{"formula": "RbSiH3", "sg": "P21/m", "xc": "the RPA on the volume (on PBE's orbitals)", "equilibrium volume V0 within the random phase approximation (RPA) [Å3/atom]": 17.95}
{"formula": "LiNbO₂", "sg": "P6₃/mmc, hexagonal", "xc": "the RPA on the volume (on PBEsol's orbitals)", "equilibrium volume V0 within the random phase approximation (RPA) [Å3/atom]": 9.54, "measured": "volume = 9.66 Å³/atom (diffraction)"}
{"formula": "FrRa₂SbBr₂", "sg": "P3̄m1, trigonal", "xc": "the RPA on the volume (on PBEsol's orbitals)", "equilibrium volume V0 within the random phase approximation (RPA) [Å3/atom]": 46.49}
{"formula": "Li2SiSe3", "sg": "Cmc21", "xc": "the RPA on the volume (on PBEsol's orbitals)", "equilibrium volume V0 within the random phase approximation (RPA) [Å3/atom]": 22.72}
{"formula": "ZnBe₂N₂", "sg": "I4̄m2, tetragonal", "xc": "the RPA on the volume (on PBEsol's orbitals)", "equilibrium volume V0 within the random phase approximation (RPA) [Å3/atom]": 9.29}
{"formula": "RbNa₂BO₃", "sg": "Pmmn, orthorhombic", "xc": "the RPA on the volume (on PBEsol's orbitals)", "equilibrium volume V0 within the random phase approximation (RPA) [Å3/atom]": 13.70, "measured": "volume = 13.81 Å³/atom (diffraction)"}
{"formula": "Cs₂PoBr₆", "sg": "Fm3̄m, cubic", "xc": "the RPA on the volume (on PBEsol's orbitals)", "equilibrium volume V0 within the random phase approximation (RPA) [Å3/atom]": 36.64, "measured": "volume = 36.87 Å³/atom (diffraction)"}
{"formula": "Fr₂Sr₂BiAs", "sg": "P4mm, tetragonal", "xc": "the RPA on the volume (on PBEsol's orbitals)", "equilibrium volume V0 within the random phase approximation (RPA) [Å3/atom]": 45.44}